Simulation summary

In the lab, GdPd (Cmcm) shows a = 3.736, b = 10.55, c = 4.548 Å (diffraction, on the paper's own axes). With r2SCANh, we obtain for GdPd (space group Cmcm) a unit-cell edge length a of 3.808 Å, a lattice parameter b of 10.645 Å and a lattice parameter c of 4.525 Å.

Calculations on MgMnSn4 (space group I4/mcm) with DFT (r2SCAN) yield a bulk elastic modulus of 51 GPa.

With DFT (r2SCAN), we obtain for Y2TiTaSi2 (space group P-4m2) an Y 4d projected DOS at the Fermi level (states/eV per Y atom) of 0.54, a Ti 3d projected DOS at the Fermi level (states/eV per Ti atom) of 0.94, a Ta 5d projected DOS at the Fermi level (states/eV per Ta atom) of 0.82 and a Si 3p projected DOS at the Fermi level (states/eV per Si atom) of 0.11.

Calculations on HfPd14Cu (space group P4/mmm) with DFT (r2SCAN) yield a Hf 5d projected DOS at the Fermi level (states/eV per Hf atom) of 0.14, a Pd 4d projected DOS at the Fermi level (states/eV per Pd atom) of 1.06 and a Cu 3d projected DOS at the Fermi level (states/eV per Cu atom) of 0.15.

Calculations on Li incorporated on the Mg sublattice (Li(Mg)) in inverse spinel MgGa2O4 (space group P4_122) with r2SCAN with HSE06 band edges yield a zero-phonon transition energy for electron capture by the q = 0 defect of 3.23 eV, a relaxation energy for electron capture in charge state 0 of 1.23 eV, a mean phonon energy ħω for electron capture at q = 0 of 58 meV, a Huang–Rhys factor (lower bound) for electron capture in the 0 charge state of 21.1, a classical barrier for nonradiative electron capture in the 0 charge state of 0.81 eV and a free-to-bound emission peak (radiative electron capture, initial q = 0) of 2.00 eV.

With r2SCAN+D3(BJ), we obtain for Al2S3 (space group C2/m) ((001) plane strained biaxially by -3%) a min. optical phonon freq. at Γ (imag. as negative) of 62.67 cm-1.

With r2SCAN+rVV10 with HSE06 band edges, we obtain for a monoclinic niobium pentoxide (001)/tetragonal tin dioxide (100) stack, lattice match 2 a VBM of Nb2O5 relative to SnO2 of 0.588 eV and a CBM of Nb2O5 relative to SnO2 of 1.84 eV.

With DFT (r2SCAN), we obtain for Fr3AlGe2O7 (space group C2/c) a distance to the convex hull of 0.0 meV atom⁻¹, a theoretical density of 5.91 g/cc and a formation energy per atom including spin-orbit coupling of -2.190 eV atom⁻¹.

With DFT (r2SCAN), we obtain for TaNiPtZn (space group F-43m) a Fermi-level DOS including spin-orbit effects of 0.74 per eV per atom and a binding energy per atom relative to free atoms (SOC included) of 5.08 eV atom⁻¹.

Calculations on Sr2SmCu2NbO8 (space group I4/mcm) with r2SCAN+U yield an average Bader charge of Sr of 1.64 e, an average Bader charge of Sm of 2.18 e, an average Bader charge of Cu of 1.11 e, an average Bader charge of Nb of 2.86 e and an average Bader charge of O of -1.32 e.

With r2SCAN0, we obtain for PbHg2ZnTe4 (space group Pmm2) a calculated band gap of 1.47 eV.

With DFT (r2SCAN), we obtain for YMg2Rh4Sn (space group R-3m) an Y 4d projected DOS at the Fermi level (states/eV per Y atom) of 0.21, a Rh 4d projected DOS at the Fermi level (states/eV per Rh atom) of 0.24, a Sn 5s projected DOS at the Fermi level (states/eV per Sn atom) of 0.020 and a Sn 5p projected DOS at the Fermi level (states/eV per Sn atom) of 0.28.

Calculations on Sc2PbTiO6 (space group R3) with hybrid DFT (HSE06) yield a calculated band gap of 3.79 eV.

With HSE06 + spin-orbit coupling, we obtain for holes in SrTi2O5 (space group C2) a thermoelectric power (TEP) at 600 K with doping of 1e+18 per cubic centimetre of 729 μV K⁻¹, a thermoelectric power (TEP) at 600 K with doping of 1e+19 per cubic centimetre of 530 μV K⁻¹, a thermoelectric power (TEP) at 600 K with doping of 1e+20 per cubic centimetre of 331 μV K⁻¹ and a thermoelectric power (TEP) at 600 K with doping of 1e+21 per cubic centimetre of 125 μV K⁻¹.

With r2SCAN+rVV10, we obtain for Na2SrThBr8 (space group P2/m) a distance to the convex hull of 67 meV atom⁻¹, an E_coh per atom of 3.83 eV atom⁻¹, a theoretical density of 4.06 g/cc and a formation energy per atom including spin-orbit coupling of -1.961 eV atom⁻¹.

Calculations on cubic iridium(110) deposited on cubic gallium phosphide (110) with r2SCAN+rVV10 yield a minimum distance across the interface d_min of 2.20 Å and an interfacial dipole of 0.42 eV.

With r2SCAN+rVV10, we obtain for CaInBi4 (space group Cmcm) an average Bader volume per Ca atom of 15.6 Å3, an average Bader volume per In atom of 29.2 Å3 and an average Bader volume per Bi atom of 35.9 Å3.

With r2SCAN+rVV10, we obtain for Cu2HgSnSe2S2 (space group C2) a magnetic moment of 0.00 Bohr magnetons per atom.

With r2SCAN+U+rVV10, we obtain for CrSn3Br2Cl6 (space group C2/m) a distance to the convex hull of 89 meV atom⁻¹, a theoretical density of 3.73 g/cc and a formation energy per atom including spin-orbit coupling of -1.025 eV atom⁻¹.

Calculations on TiNiSb (space group F-43m) with DFT (r2SCAN) yield a Fermi-level DOS including spin-orbit effects of 0.74 per eV per atom.

Calculations on NbRhPdAu (space group I-4m2) with DFT (r2SCAN) yield a bulk elastic modulus of 226 GPa.

With hybrid DFT (HSE06), we obtain for NiPt8Au2 (space group C2/m) a calculated band gap of 0.00 eV.

With DFT (PBEsol), we obtain for Ca2MnS3 (space group C2/m) (external pressure of 4 GPa) an electron effective mass m* of 0.58 m₀.

Calculations on La2Y3ScTe6 (space group C2/m) with r2SCAN+rVV10 yield a modulus of elasticity in shear of 25.2 GPa, an elastic modulus (E) of 67.0 GPa, a Poisson's ratio of 0.33, a theoretical density of 6.27 g/cc, a modulus of hydrostatic compression of 65.4 GPa and an AU of 5.8.